Simulation summary

AgF [I4/mmm], on the lattice of HgF
functional: HSE06
computed smallest direct gap: 2.580 eV
experiment: unstrained AgF (Fm-3m): smallest direct gap 4.63 eV (single crystal, direct transition at zone centre)

rhombohedral ZnHgGe2O6 [R3]
functional: HSE12+SOC
computed smallest direct gap: 3.048 eV
hole mass (harmonic mean over directions): 1.530 m_e

orthorhombic RhSbS [Pmn21]
functional: HSEsol
computed smallest direct gap: 1.466 eV

2H delafossite CuAlO2
functional: PBEsol
computed smallest direct gap: 2.503 eV

tetragonal Ga2AlP2As [I-4m2], 4 GPa
functional: B3PW91
computed smallest direct gap: 2.741 eV

tetragonal NaBe4As3 [P4/mmm]
functional: r²SCAN
computed smallest direct gap: 1.308 eV

Mo2SSe2Te [Pm]
functional: LDA
computed smallest direct gap: 1.267 eV

HgIn4As4S [R3m], on the lattice of HgIn4P4S
functional: HSE12s
computed smallest direct gap: 0.718 eV

HfSnGe2O8 [I-4]
functional: HSE06
computed smallest direct gap: 4.250 eV

rhombohedral Ba2NF [R-3m]
functional: r²SCAN
computed smallest direct gap: 1.203 eV

trigonal GaAl2BP4 [P3m1], +1.5% equibiaxial strain in (0001)
functional: HSE06
computed smallest direct gap: 1.429 eV

rhombohedral Li4BaSb2 [R-3m], same cell size and shape as Li4BaAs2
functional: MVS
computed smallest direct gap: 1.502 eV

monoclinic InSb3STe5 [Pm], same cell size and shape as BiSb3STe5
functional: HSE06+D3(BJ)
computed smallest direct gap: 0.720 eV

Cd2PbSe2Te [P3m1], on the lattice of Cd2HgSe2Te
functional: PBEsol
computed smallest direct gap: 1.019 eV

cubic PbMgYTaO6 [F-43m]
functional: r²SCAN
computed smallest direct gap: 3.711 eV

monoclinic CdHg2ZnS4 [Cm]
functional: optB88-vdW
computed smallest direct gap: 0.261 eV

chalcopyrite CuAlS2 [I-42d]
functional: M08-SO
computed smallest direct gap: 5.396 eV
experiment: band gap 3.5 eV (chalcopyrite, direct)

tetragonal Ga4P3As [I-42m]
functional: HSE06
computed smallest direct gap: 2.247 eV
median energy of the optical transitions: 5.328 eV

orthorhombic Zn6SeSTe4 [I222], -0.8% equibiaxial strain in (010)
functional: r²SCAN
computed smallest direct gap: 0.973 eV

tetragonal Cs4TlF5 [I4]
functional: DD-PBE0
computed smallest direct gap: 7.830 eV

HgClI [P21/m]
functional: r2SCAN50
computed smallest direct gap: 5.485 eV

hexagonal RbK2Bi [P-6m2]
functional: HISS+SOC
remark: doubtful: the gap is so narrow that the bands may be crossed or inverted
computed smallest direct gap: 0.112 eV

SiP, isolated sheet, two monolayers stacked with a 180° twist, phosphorus over hollow sites
functional: HSEsol
computed smallest direct gap: 2.651 eV

monoclinic AgAuS [P21/m], +1% equibiaxial strain in (100)
functional: LDA
remark: doubtful: the gap is so narrow that the bands may be crossed or inverted
computed smallest direct gap: 0.133 eV

orthorhombic ZnAs
functional: HSE06
computed smallest direct gap: 1.406 eV

orthorhombic SiTe [Cmc21], +1.5% uniaxial strain parallel to [001]
functional: GLLB-SC
computed smallest direct gap: 1.146 eV

chalcostibite CuSbS2, uniaxial [100] strain of +3%, laterally clamped
functional: HSE06
computed smallest direct gap: 1.568 eV
experiment: unstrained CuSbS2 (orthorhombic chalcostibite, Pnma): smallest direct gap 1.41 eV (powder, UV-VIS-NIR diffuse reflectance)

Ba2LuO3F [P4/nmm]
functional: PBE0
computed smallest direct gap: 5.602 eV

orthorhombic CaAg2GeF8(010) surface [Cmmm], slab thickness = 7.6 Å
functional: HISS
computed smallest direct gap: 5.090 eV

trigonal Ba3SrZn3H14 [P31m]
functional: HSE12s
computed smallest direct gap: 2.864 eV

cubic Ba2AlNbO6 [Fm-3m]
functional: HSE06
computed smallest direct gap: 4.603 eV

orthorhombic ScAl4N5 [Immm], -3.6% equibiaxial strain in (001)
functional: r²SCAN
computed smallest direct gap: 1.919 eV
experiment: Al0.8Sc0.2N (alloy, P63mc): band gap 5.0 eV (film, absorption edge from spectroscopic ellipsometry)